Computed values

Calculations on LiSr2AgSb2 (#187) with BEEF-vdW (remark: without LO-TO splitting) yield a top zone-centre optical mode of 409 cm⁻¹.
Calculations on Sc3ZrPd2 (#123) with MACE-MPA-0 (machine-learned potential) (remark: without LO-TO splitting) yield a top zone-centre optical mode of 203 cm⁻¹.
In experiments on unstrained GeSe (gamma, hexagonal layered, P63mc), the highest zone-centre phonon is 269 cm⁻¹ (Raman spectroscopy). With DFT (LDA), we obtain for α-GeSe (#62) (uniaxial ε_[010] = +1%, ε_⊥ = 0) (remark: without LO-TO splitting) a top zone-centre optical mode of 218 cm⁻¹.
Calculations on SrSb (#189) with r2SCAN+rVV10 (remark: without LO-TO splitting) yield a top zone-centre optical mode of 166 cm⁻¹.
Calculations on Al2MoO6 (#136) with DFT-r2SCAN (remark: without LO-TO splitting) yield a top zone-centre optical mode of 873 cm⁻¹.
Calculations on Zn3O(SO4)2 (P21/m) with DFT-r2SCAN (remark: has imaginary modes; without LO-TO splitting) yield a top zone-centre optical mode of 1224 cm⁻¹.
With DFT-r2SCAN, we obtain for Ta2W2O11 (#5) (remark: has imaginary modes; without LO-TO splitting) a top zone-centre optical mode of 1012 cm⁻¹.
Calculations on Bi3O4Br (Pnna) with DFT-r2SCAN (remark: without LO-TO splitting) yield a top zone-centre optical mode of 643 cm⁻¹.
With DFT-PBEsol, we obtain for Hf2Pb2C (#166) (remark: without LO-TO splitting) a top zone-centre optical mode of 591 cm⁻¹.
Calculations on Cu3Au-type Ni3Sn (uniaxially strained by +1.6% along [001]) with DFT-r2SCAN (remark: without LO-TO splitting) yield a top zone-centre optical mode of 260 cm⁻¹.
With DFT-PBEsol, we obtain for KIn2F7 (Cmmm) (remark: without LO-TO splitting) a top zone-centre optical mode of 525 cm⁻¹.
With r2SCAN+D3(BJ)-ATM, we obtain for KHBr2 (#15) (at the lattice parameters of KHI2) (remark: without LO-TO splitting) a top zone-centre optical mode of 971 cm⁻¹.
With DFT-PBEsol, we obtain for Cs2CaCd2S4 (#12) (at the lattice parameters of Cs2CaCd2Se4) (remark: without LO-TO splitting) a top zone-centre optical mode of 276 cm⁻¹.
Calculations on HfGe2 (Cmcm) (-4.5% biaxial strain in the (010) plane) with MACE-MPA-0 (machine-learned potential) (remark: without LO-TO splitting) yield a top zone-centre optical mode of 270 cm⁻¹.
With PET-OMAD-S (machine-learned potential), we obtain for AgLaF4 (#123) (remark: without LO-TO splitting) a top zone-centre optical mode of 397 cm⁻¹.
With DFT-PBEsol, we obtain for Ag2Ga2GeO6 (#12) (remark: without LO-TO splitting) a top zone-centre optical mode of 651 cm⁻¹.
With DFT-r2SCAN, we obtain for CaCuF4 (#140) (remark: without LO-TO splitting) a top zone-centre optical mode of 509 cm⁻¹.
Calculations on Dy3(SeO3)4F (P63mc) with DFT-r2SCAN (remark: has imaginary modes; without LO-TO splitting) yield a top zone-centre optical mode of 886 cm⁻¹.
With SevenNet-l3i5 (machine-learned potential), we obtain for Ca2ZnSb2 (C2/m) (remark: without LO-TO splitting) a top zone-centre optical mode of 174 cm⁻¹.
Calculations on YNbN2 (#194) (under biaxial strain of +4.5% in the (0001) plane) with DFT-r2SCAN (remark: without LO-TO splitting) yield a top zone-centre optical mode of 641 cm⁻¹.
With DFT-HSE06, we obtain for MoSi2-type Ti2Pd (#139) (uniaxially strained by -0.75% along [100]) (remark: without LO-TO splitting) a top zone-centre optical mode of 329 cm⁻¹.
With r2SCAN+U, we obtain for Cr2VO5 (#141) (remark: without LO-TO splitting) a top zone-centre optical mode of 874 cm⁻¹.
As measured, unstrained Ge (4-layer polytype, P63/mmc) has a highest zone-centre phonon of 299 cm⁻¹ (powder, Raman). With Tersoff (force field), we obtain for hexagonal-diamond Ge (#194) (under biaxial strain of -1.2% in the (11-20) plane) (remark: without LO-TO splitting) a top zone-centre optical mode of 341 cm⁻¹.
Calculations on Sr2Ge3O8 (#12) with r2SCANh (remark: without LO-TO splitting) yield a top zone-centre optical mode of 727 cm⁻¹.